Simulation summary

When FeIrSc in Imma is calculated with r²SCAN, the cell volume per atom is 15.7 Å^3/atom. We ran PET-OMAD-S (machine-learned potential) on Al3PdRh2 in P-3m1 and found that its cell volume per atom is 13.4 Å^3/atom. When ordered Ga0.5Al0.5As0.5Sb0.5 in P3m1 is calculated with r2SCAN+D4, the cell volume per atom is 25.5 Å^3/atom. We ran PBEsol on Ir3MgNb2 in P4/mmm and found that its cell volume per atom is 15.4 Å^3/atom. We ran r²SCAN on Hg4Zn2S3Te3 in P3m1 and found that its cell volume per atom is 28.4 Å^3/atom. We ran r²SCAN on Ir4Si3As in Cmc21 and found that its cell volume per atom is 14.7 Å^3/atom. When Al2AsGaP2 in I-4m2 (under uniaxial strain of +4.5% in the [110] direction) is calculated with PET-MAD-S 1.6 (machine-learned potential), the cell volume per atom is 21.6 Å^3/atom. When NpS4SnTl2 in P2/m is calculated with r2SCAN+rVV10, the cell volume per atom is 26.6 Å^3/atom. In the lab, C3N8O6 (P21212) shows a volume of 12.33 Å³/atom (130 K, diffraction). We ran r2SCAN+rVV10 on C3N8O6 in P21212 and found that its cell volume per atom is 11.8 Å^3/atom. We ran PBEsol on CGe3Sn2 in Imm2 and found that its cell volume per atom is 21.9 Å^3/atom. When Nb5S8 in P312 is calculated with r2SCAN+rVV10, the cell volume per atom is 18.5 Å^3/atom. We ran r2SCAN+rVV10 on FrNa2SbS4 in I-42m and found that its cell volume per atom is 30.0 Å^3/atom. When C22H22Ag2N8O6S2 in P-1 is calculated with r2SCAN+rVV10, the cell volume per atom is 10.0 Å^3/atom. We ran PBEsol on CeInLi2 in P4/mmm and found that its cell volume per atom is 20.3 Å^3/atom. We ran r2SCAN+rVV10 on MnS3Sb in C2/m and found that its cell volume per atom is 21.8 Å^3/atom. When PbS4Sn2Zn in P2/m is calculated with r²SCAN, the cell volume per atom is 23.0 Å^3/atom. When Co2UN2 in P-3m1 is calculated with r²SCAN, the cell volume per atom is 11.5 Å^3/atom. We ran r²SCAN on AgGaO4Zn2 in I-42m (at 4 GPa) and found that its cell volume per atom is 12.3 Å^3/atom. When FeRh4ZnSn2 in P4/mmm is calculated with MACE-MPA-0 (machine-learned potential) (remark: not the ground state), the cell volume per atom is 15.4 Å^3/atom. When CsRbSe3Sn in C2/m is calculated with r2SCAN+rVV10, the cell volume per atom is 37.5 Å^3/atom. When Mg4UON4 in I4/m is calculated with r²SCAN, the cell volume per atom is 11.1 Å^3/atom. When CaGe2MgPt2 in P-3m1 is calculated with r²SCAN, the cell volume per atom is 18.8 Å^3/atom. We ran HSE06+D3 on I3Lu in P63/m and found that its cell volume per atom is 46.7 Å^3/atom. In experiments on C2SiTi3 (P63/mmc), the volume is 11.89 Å³/atom (diffraction). When C2SiTi3 in P63/mmc is calculated with r²SCAN, the cell volume per atom is 12.0 Å^3/atom.